First-principles data

ErCuW2O8 (space group P-1)
functional: r²SCAN
self-trapped hole level depth: 0.63 eV
self-trapping energy for holes: 0.24 eV

Na2NpSnS4 (space group P2/m)
functional: r²SCAN
atomic volume: 24 Å³ per atom

SmAgUO5 (space group P2_1/c)
functional: r²SCAN
mass density: 7.94 g/cm³

PbxHg1−xTe (x = 0.867) (space group Fm-3m), randomly mixed alloy
functional: HSE
calculated E_gap: 0.7 eV

Au(100)/SiSe2(110) stack
functional: r2SCAN+rVV10
minimum interfacial distance: 2.72 Å
interfacial dipole energy: 1.13 eV

AgIn3 (space group Pm-3m)
functional: r²SCAN
Ag 4d partial density of states at the Fermi level per eV per Ag atom: 0.052
In 5s partial density of states at the Fermi level per eV per In atom: 0.096
In 5p partial density of states at the Fermi level per eV per In atom: 0.32

LiTaOsSn (space group F-43m)
functional: r²SCAN
hull distance: 20 meV/atom
E_coh: 5.57 eV atom⁻¹
mass density: 13.08 g/cm³
formation energy E_f calculated with spin–orbit coupling (SOC): -0.336 eV atom⁻¹

HfWSi (space group Pnma)
functional: r²SCAN
interband ε_2 at 0.5 eV: 70
interband ε_2 at 0.75 eV: 42
interband ε_2 at 1 eV: 30
interband ε_2 at 1.25 eV: 27
interband ε_2 at 1.5 eV: 22
interband ε_2 at 2 eV: 20

Sb2Te2Se (space group R3m)
functional: HSE
calculated E_gap: 0.6 eV
lab value: Sb2Te2Se (alloy, R-3m): band gap = 0.38 eV (4.2 K, infrared transmission)

crystalline CuTc electrode on HfO2, with 2 O/nm² at the interface
functional: r2SCAN with HSE06 band edges
remark: a learned potential made the glass; doubtful
Schottky barrier height for holes: 3.288 eV

La2Pt4ZnSb3 (space group P-4m2)
functional: r²SCAN
magnitude of the Zn quadrupole coupling constant: 0.938 MHz
highest ν_NQR(Zn): 0.282 MHz

Ag2SiO3 (space group P2_12_12_1), at T = 300 K
functional: r²SCAN
size of cubic forces relative to harmonic forces in per cent for classical thermal motion: 16
percentage contribution of four-phonon processes to the scattering of heat-carrying phonons: 13
coherences' conductivity κ_C as a percentage of total lattice thermal conductivity: 30

PdPt2Al2 (space group P4/mbm)
functional: r²SCAN
interband ε_2 at 3 eV: 9.5
interband ε_2 at 5 eV: 6.6

CaCu2GaF8 (space group C2/m)
functional: r2SCAN+U
number of 3d electrons per copper atom in filled states: 9.5
Cu 3d-band center vs. E_F (occupied states): -2.98 eV
number of 4s electrons per gallium atom in filled states: 0.4
Ga 4s-band center vs. E_F (occupied states): -9.41 eV
number of 4p electrons per gallium atom in filled states: 0.5
Ga 4p-band center vs. E_F (occupied states): -7.41 eV

cubic perovskite BaBiO3
functional: rSCAN
remark: doubtful: it includes the strain energy of another functional's geometry
total energy with respect to the C2/m structure: 28.24 meV/atom

ScRh3B4 (space group P63/m), neutral Rh vacancy, 32-atom cell, from the pure elements
functional: PET-OMAD-S (machine-learned potential)
energy of formation: 3.4 eV

Sc2Au3In (space group P-3m1)
functional: r²SCAN
number of 3d electrons per scandium atom in filled states: 1.9
Sc 3d-band center vs. E_F (occupied states): -2.59 eV
number of 5d electrons per gold atom in filled states: 9.6
Au 5d-band center vs. E_F (occupied states): -5.17 eV
number of 5s electrons per indium atom in filled states: 1.3
In 5s-band center vs. E_F (occupied states): -6.09 eV

LiP (space group P2_1/c), at T = 300 K
functional: r²SCAN
median mean free path (MFP) of heat-conducting phonons: 12 nm
median v_g (heat carriers): 3.4 km s⁻¹
median τ of heat-carrying phonons: 3.1 ps

Y3Ni3Ga8 (space group C2/m)
functional: r²SCAN
shortest Ni–Ga distance: 2.38 Å
shortest Y–Ga distance: 2.93 Å

Ni5Pd7(40-3) slab (space group C2/m)
functional: r²SCAN
work function φ: 4.7 eV

Hg2CdZnS4 (space group P-42m)
functional: HSE
calculated min. direct gap: 1.42 eV

MoxCr1−xSi2 (x = 0.738) (space group P6_222), randomly mixed alloy
functional: HSE
calculated E_gap: 0.8 eV

Ca2Pt3Ge2 (space group C2/m)
functional: r²SCAN
bare intraband plasma frequency ħω_p: 3.69 eV
lowest bare plasma energy over all polarisations: 2.11 eV
lowest bulk plasmon energy: 14.15 eV
Q_LSP (−ε′/ε″) at 633 nm: 0.32
solar absorptance at zero transmittance: 44 %
luminous transmittance T_lum for a 10 nm thin film: 39 %

a-SiTaHfTiOx (Si:Ta:Hf:Ti = 30:26:25:19)
functional: r2SCAN with HSE06's shift
remark: a learned potential made the glass
calculated Tauc band gap: 4.554 eV
index of refraction (n) for 633 nm light: 1.957